Computed values

ordered Cd₀.₂Zn₀.₈Se [I-4m2], Zn on the Cd site, at the allowed chemical potentials that minimize its formation energy; r2SCAN with HSE06 band edges; E_form (E_F at midgap): -0.03 eV
potassium lithium uranium telluride (KLiUTe₃) [Cmcm]; r2SCAN+rVV10; principal EFG component V_zz at the K site: 0.198 ×10²¹ V/m²; EFG asymmetry (K): 0.33; absolute value of the nuclear quadrupole coupling constant of potassium: 0.288 MHz; highest ν_NQR(K): 0.147 MHz; principal EFG component V_zz at the Li site: -0.03 ×10²¹ V/m²; EFG asymmetry (Li): 0.84
strontium copper oxide (SrCu₂O₃) [Cmmm], (001) surface, terminated by half a plane of Sr over Cu₂O₃, from the bulk band edges; r²SCAN; E_vac − E_VBM: 1.98 eV
calcium zinc indium germanide (Ca₃ZnIn₃Ge₂) [P-62m]; r²SCAN; intensity reflection coefficient at 450 nm: 60 %; intensity reflection coefficient at 550 nm: 62 %; intensity reflection coefficient at 633 nm: 62 %; intensity reflection coefficient at 650 nm: 61 %
Cs₂CrH₄F₁₀(011) slab [P2₁/c], terminated by HF (out of HF₂) over F (out of HF₂) and CsH₂F; r2SCAN+U; F surface-atom displacement along the outward normal, referenced to the slab center: 0.12 angstrom; H surface-atom displacement along the outward normal, referenced to the slab center: -0.94 angstrom
intermetallic RhGa [P2₁3]; r²SCAN; average volume per atom: 14.0 Å3/atom; vs observed: RhGa (Pm-3m): volume = 13.55 Å³/atom (diffraction)
PbSi₄C [P3m1]; r2SCAN+rVV10; volumetric mass density: 4.952 g/cc; average nearest-neighbor distance ⟨d_NN⟩: 2.200 angstrom; unit cell dimension a: 3.432 angstrom; unit-cell edge length c: 21.80 angstrom; mean radius of the first coordination shell around the lead site: 2.595 angstrom
Cd₂AsBr [I-42d]; r2SCAN+D3(BJ); hole effective mass (harmonic mean over directions): 0.880 m_e
cadmium beryllium selenide (Cd₄BeSe₅) [I-4], Al atom occupying a Be lattice site, at the allowed chemical potentials that minimize its formation energy; r2SCAN+rVV10 with HSE06 band edges; E_form (E_F at midgap): -0.64 eV
In₂Ge₃Br₈ [C2/m]; r2SCAN+rVV10; principal EFG component V_zz at the In site: -3.07 ×10²¹ V/m²; EFG asymmetry (In): 0.05; absolute value of the nuclear quadrupole coupling constant of indium: 57.4 MHz; highest ν_NQR(In): 9.56 MHz
intermetallic YZn₃Ga [I4mm]; r²SCAN; average volume per atom: 17.8 Å3/atom
vanadium oxide (V₂O₅) [C2/m], vanadium vacancy, chemical potential limit: equilibrium with host decomposition phases; r2SCAN+rVV10 with HSE06 band edges (remark: further charges may be stable); formation energy at the VBM for charge state -5: 18.45 eV